DFT results

## tetragonal Hf2ZrPt4Sb4 in I-42m
DFT-HSE06 results
computed direct band gap: 1.78 eV
computed band gap in the presence of spin-orbit coupling: 1.32 eV
computed minimum direct band gap with spin-orbit coupling: 1.66 eV

## cubic indium mononitride (InN) in F-43m
DFT-HSE06 results
computed direct band gap: 0.47 eV
computed band gap in the presence of spin-orbit coupling: 0.46 eV
computed minimum direct band gap with spin-orbit coupling: 0.46 eV
experimental value: band gap 0.61 eV (zincblende, direct)

## cubic Ra2AmIrO6 in Fm-3m
DFT-HSE06 results
computed direct band gap: 0.17 eV

## orthorhombic PbSbO2Br in Cmcm
DFT-HSE06 results
computed direct band gap: 2.83 eV
computed band gap in the presence of spin-orbit coupling: 2.67 eV
computed minimum direct band gap with spin-orbit coupling: 2.67 eV
experimental value: PbSbO2Br (alloy, I4/mmm): band gap 2.67 eV (UV/Vis diffuse reflectance)

## trigonal LiInP2Se6 in P-31c
DFT-HSE06 results
computed direct band gap: 2.19 eV
computed band gap in the presence of spin-orbit coupling: 1.92 eV

## orthorhombic Ac2Te2S in Cmc21
DFT-HSE06 results
computed direct band gap: 2.08 eV
computed band gap in the presence of spin-orbit coupling: 1.90 eV
computed minimum direct band gap with spin-orbit coupling: 1.96 eV

## MnAl2TeO8 in Cmmm
r2SCAN+U results
computed direct band gap: 1.72 eV
computed band gap in the presence of spin-orbit coupling: 1.67 eV

## trigonal Li2PaF6 in P-31m
DFT-HSE06 results
computed direct band gap: 3.81 eV

## Rb6O2Se in P31m
r2SCAN+rVV10 results
computed direct band gap: 1.69 eV

## MgH2Cl2 in C2/m
DFT-HSE06 results
computed direct band gap: 7.64 eV
computed band gap in the presence of spin-orbit coupling: 7.60 eV

## CdP4 in P21/c, on the r2SCAN structure
QSGW results
computed direct band gap: 1.39 eV
experimental value: optical gap 1.0 eV (monoclinic, polycrystal, 300 K, optical absorption edge)

## elpasolite (dipotassium sodium aluminum hexafluoride)
DFT-HSE06 results
computed direct band gap: 9.51 eV
computed band gap in the presence of spin-orbit coupling: 9.50 eV